compound  space group  case  method  volume [Å³/atom]  experimental value
Ce$_{4}$OS$_{4}$Cl$_{2}$  Cmc2$_{1}$  -  r2SCAN meta-GGA  23.6  -
wurtzite zinc polonide  -  ε$_{biax}$ = +2% in the (0001) plane  HSE06 hybrid DFT  33.0  unstrained ZnPo (F-43m): volume = 31.39 Å³/atom (diffraction)
CaBaPCl  R3m  -  r2SCAN meta-GGA  30.4  -
V$_{2}$C (divanadium carbide)  P$\bar{3}$m1  -  r2SCAN meta-GGA  10.8  V2C (Pbcn): volume = 10.99 Å³/atom (diffraction)